Simulation summary

Experimentally, SmPO4 (P21/c) has a formation enthalpy of -1966 kJ/mol (monazite, powder, 298.15 K, high temperature drop solution calorimetry). monazite samarium phosphate was studied in B3LYP, where its heat of formation equals -3.22 eV/atom.
Within r2SCAN, Cu2HgSiSeS3 [Cm] is found to have a heat of formation of -0.46 eV/atom.
Within r2SCAN+rVV10, AuClF [No. 2] is found to have a heat of formation of -0.72 eV/atom.
SrSb2Te4 [No. 166] was studied in r2SCAN+rVV10, where its heat of formation equals -0.61 eV/atom.
Within HSE06, LiTlZnSe2 [C2/m] is found to have a heat of formation of -0.86 eV/atom.
Within r2SCAN, CsNa2SbSe4 [No. 121] is found to have a heat of formation of -0.95 eV/atom.
TlRhSe2 [No. 166] was studied in r2SCAN, where its heat of formation equals -0.47 eV/atom.
Within r2SCAN, NiP4 [No. 14] is found to have a heat of formation of -0.22 eV/atom.
Al2Se2S [No. 9] was studied in r2SCAN, where its heat of formation equals -1.08 eV/atom.
C10H9AgF3N3O3S [No. 2] was studied in r2SCAN+rVV10, where its heat of formation equals -0.40 eV/atom.
ordered Sn3.5Ge1.5Pb [No. 156] was studied in LAK (remark: doubtful: it includes the strain energy of another functional's geometry), where its heat of formation equals 0.11 eV/atom.
Within PBEsol, ordered HgSe0.125Te0.875 [No. 156] is found to have a heat of formation of -0.14 eV/atom.
PbHfO4 [Pnc2] was studied in r2SCAN, where its heat of formation equals -2.35 eV/atom.
Within HSE06, Ti3S [No. 63] is found to have a heat of formation of -0.93 eV/atom.
Within PBEsol, Ag3Cu4 [R-3m] is found to have a heat of formation of 0.10 eV/atom.
Measurements on CoF2 (P42/mnm) find a formation enthalpy of -666 kJ/mol (tetragonal). rutile-type cobalt fluoride was studied in revPBE, where its heat of formation equals -1.66 eV/atom.